Calculated properties

Q: What does DFT-HSE06 give for LiBa4Mo2N7 (P2/c, #13)?
A: The calculated least direct gap is 2.89 eV and the calculated band gap with spin-orbit coupling is 2.84 eV.

Task: estimate the DFT-HSE06 result for C11H21NO4 (P21, #4).
Answer: calculated least direct gap 6.67 eV and calculated band gap with spin-orbit coupling 6.67 eV

Task: estimate the DFT-HSE06 result for Nd3GaO6 (Cmc21) (remark: 4f levels left out).
Answer: calculated least direct gap 5.45 eV

Task: estimate the DFT-HSE06 result for FrAuCl4 (C2/c).
Answer: calculated least direct gap 3.11 eV, calculated band gap with spin-orbit coupling 2.98 eV and calculated least direct gap with spin-orbit coupling 3.09 eV

Task: estimate the DFT-r2SCAN result for rorisite (calcium fluorochloride) (P4/nmm, #129).
Answer: calculated least direct gap 6.29 eV

Task: estimate the DFT-r2SCAN result for CdP4O11 (P-1).
Answer: calculated least direct gap 5.26 eV

Task: estimate the DFT-HSE06 result for InTeS (P21).
Answer: calculated least direct gap 1.26 eV

Task: estimate the DFT-HSE06 result for magnesium sulfide (MgS) (R3m, #160).
Answer: calculated least direct gap 4.53 eV and calculated band gap with spin-orbit coupling 4.52 eV

Q: What does DFT-HSE06 give for KNa2TlF6 (R3, #146)?
A: The calculated least direct gap is 5.50 eV, the calculated band gap with spin-orbit coupling is 5.44 eV and the calculated least direct gap with spin-orbit coupling is 5.48 eV.

Q: What does DFT-HSE06 give for Na3LiU2Te6 (C2/m)?
A: The calculated least direct gap is 1.56 eV.

Q: What does DFT-HSE06 give for C36H26S4 (P-1)?
A: The calculated least direct gap is 1.33 eV and the calculated band gap with spin-orbit coupling is 1.33 eV.

Q: What does DFT-HSE06 give for ZnSnTeO6 (P321, #150)?
A: The calculated least direct gap is 3.42 eV, the calculated band gap with spin-orbit coupling is 3.42 eV and the calculated least direct gap with spin-orbit coupling is 3.42 eV.

As measured, AgIn5Te8 (alloy, I-42m) has a band gap of 0.99 eV (UV-vis absorption).
Q: What does DFT-HSE06 give for AgIn5Te8 (C2)?
A: The calculated least direct gap is 0.90 eV, the calculated band gap with spin-orbit coupling is 0.71 eV and the calculated least direct gap with spin-orbit coupling is 0.71 eV.

Q: What does r2SCAN+U give for ferrous pyrophosphate (Fe2P2O7) (P21/c, #14)?
A: The calculated least direct gap is 3.35 eV.

Measurements on SrTe (Fm-3m) find a smallest direct gap of 3.6 eV (optical spectroscopy).
Task: estimate the DFT-PBEsol result for rock-salt strontium telluride.
Answer: calculated least direct gap 2.33 eV

Q: What does DFT-HSE06 give for RbBS3 (P21/c, #14)?
A: The calculated least direct gap is 3.57 eV.

Experiment gives CuAlTe2 (I-42d) a band gap of 2.06 eV (approximate).
Q: What does HISS give for chalcopyrite copper aluminum ditelluride (lattice parameters and atomic positions from r2SCAN+rVV10)?
A: The calculated least direct gap is 2.58 eV.

Q: What does DFT-HSE06 give for potassium diuranate (K2U2O7) (P21/c, #14)?
A: The calculated least direct gap is 3.61 eV, the calculated band gap with spin-orbit coupling is 3.11 eV and the calculated least direct gap with spin-orbit coupling is 3.11 eV.

Q: What does DFT-HSE06 give for K2Bi2SnSe6 (P-31m)?
A: The calculated least direct gap is 1.67 eV, the calculated band gap with spin-orbit coupling is 1.23 eV and the calculated least direct gap with spin-orbit coupling is 1.59 eV.

Q: What does DFT-HSE06 give for NaAlSiO4 (Pca21, #29)?
A: The calculated least direct gap is 6.52 eV and the calculated band gap with spin-orbit coupling is 6.52 eV.

Task: estimate the DFT-HSE06 result for Ca(HF2)F (Cmce, #64).
Answer: calculated least direct gap 9.89 eV and calculated band gap with spin-orbit coupling 9.89 eV

Task: estimate the DFT-HSE06 result for Sr3BiRhO6 (R-3c).
Answer: calculated least direct gap 3.12 eV, calculated band gap with spin-orbit coupling 2.63 eV and calculated least direct gap with spin-orbit coupling 2.63 eV

Task: estimate the DFT-HSE06 result for K3PrSb2O6 (P-3m1, #164) (remark: 4f levels left out).
Answer: calculated least direct gap 4.37 eV, calculated band gap with spin-orbit coupling 3.94 eV and calculated least direct gap with spin-orbit coupling 4.29 eV

Q: What does DFT-HSE06 give for CuSbS3 (R-3, #148)?
A: The calculated least direct gap is 0.93 eV, the calculated band gap with spin-orbit coupling is 0.86 eV and the calculated least direct gap with spin-orbit coupling is 0.91 eV.

Q: What does DFT-HSE06 give for Cs2SnIBr3 (I4mm)?
A: The calculated least direct gap is 1.53 eV, the calculated band gap with spin-orbit coupling is 1.34 eV and the calculated least direct gap with spin-orbit coupling is 1.34 eV.

Q: What does DFT-HSE06 give for strontium selenite (SrSeO3) (P1, #1)?
A: The calculated least direct gap is 5.81 eV and the calculated band gap with spin-orbit coupling is 5.79 eV.

Task: estimate the r2SCANh result for PbAl2O5 (Cmcm, #63).
Answer: calculated least direct gap 3.22 eV, density 6.17 g/cm³ and energy above competing phases 124 meV/atom

Q: What does DFT-HSE06 give for KNaHfO3 (C2/c)?
A: The calculated least direct gap is 5.23 eV, the calculated band gap with spin-orbit coupling is 5.22 eV and the calculated least direct gap with spin-orbit coupling is 5.22 eV.

Task: estimate the r2SCAN+rVV10 result for Gd6BCl12 (R-3, #148).
Answer: calculated least direct gap 0.32 eV

Task: estimate the DFT-HSE06 result for Gd7YO12 (I212121).
Answer: calculated least direct gap 5.24 eV

Task: estimate the DFT-r2SCAN result for Rb3AuSi4 (Pmmn, #59).
Answer: calculated least direct gap 1.25 eV and calculated band gap with spin-orbit coupling 0.94 eV

Task: estimate the DFT-HSE06 result for K3Na(SeS)(CO3) (P1, #1).
Answer: calculated least direct gap 2.89 eV and calculated band gap with spin-orbit coupling 2.83 eV